First-principles data

OsSnNa2O6 [P2_1/c]
functional: DFT (r2SCAN)
cell volume per atom: 11 A^3/atom

Ir6TaMg5 [Immm]
functional: DFT (r2SCAN)
cell volume per atom: 15 A^3/atom

PdBa2As [P2_1/m]
functional: DFT (r2SCAN)
cell volume per atom: 32 A^3/atom

GeAs2Te4 [R-3m]
functional: r²SCAN+rVV10
cell volume per atom: 27 A^3/atom

NiY2BaO5 [Immm]
functional: r²SCAN+U
cell volume per atom: 14 A^3/atom
expt.: volume = 13.63 Å³/atom (diffraction)

α-gallium oxide
functional: r²SCAN+rVV10
cell volume per atom: 10 A^3/atom
expt.: Ga2O3 (C2/m): volume = 10.44 Å³/atom (273 K, diffraction)

Ba10Sr6Ca [P-31m]
functional: DFT (r2SCAN)
cell volume per atom: 63 A^3/atom

AgPtBa6 [Amm2]
functional: r²SCAN+D3(BJ)
cell volume per atom: 46 A^3/atom

IrTiInO6 [P4_2nm]
functional: DFT (r2SCAN)
cell volume per atom: 11 A^3/atom

Fe2MnTe3 [P2_1/m]
functional: r²SCAN+rVV10
cell volume per atom: 25 A^3/atom

L12 Pt3Co
functional: hybrid DFT (HSE06)
cell volume per atom: 15 A^3/atom
expt.: volume = 14.06 Å³/atom (diffraction)

ZnSrGe2O6 [R-3]
functional: DFT (PBEsol)
cell volume per atom: 13 A^3/atom

HfNbB2 [Amm2]
functional: vdW-DF-cx
cell volume per atom: 12 A^3/atom

LiCmCu2P2 [P-3m1]
functional: DFT (r2SCAN)
cell volume per atom: 15 A^3/atom

Ti2HgI6 [C2/m]
functional: r²SCAN+U+rVV10
cell volume per atom: 42 A^3/atom

ScSbS [P4/nmm]
functional: rSCAN
cell volume per atom: 23 A^3/atom

Cr2Mo4V5 [P-1]
functional: DFT (r2SCAN)
cell volume per atom: 14 A^3/atom

TbO2H2Cl [P2_1/m]
functional: r²SCAN+rVV10
cell volume per atom: 12 A^3/atom
expt.: volume = 11.88 Å³/atom (140 K, diffraction)

ScMo2SiS7 [P312]
functional: DFT (r2SCAN)
cell volume per atom: 21 A^3/atom

wurtzite CdO [P63mc], -1% uniaxial strain along [11-20]
functional: PET-OMat-S (machine-learned potential)
cell volume per atom: 17 A^3/atom
expt.: unstrained CdO (Fm-3m): volume = 12.94 Å³/atom (diffraction)

InCdAgSe3 [Cm]
functional: hybrid DFT (HSE06)
cell volume per atom: 29 A^3/atom

Ga4Ti3HfSb4 [I4mm]
functional: OFR2
cell volume per atom: 19 A^3/atom

ZnMg3Li [Cmcm]
functional: DFT (r2SCAN)
cell volume per atom: 19 A^3/atom

Pb2BaF6 [I4/mmm]
functional: hybrid DFT (HSE06)
cell volume per atom: 18 A^3/atom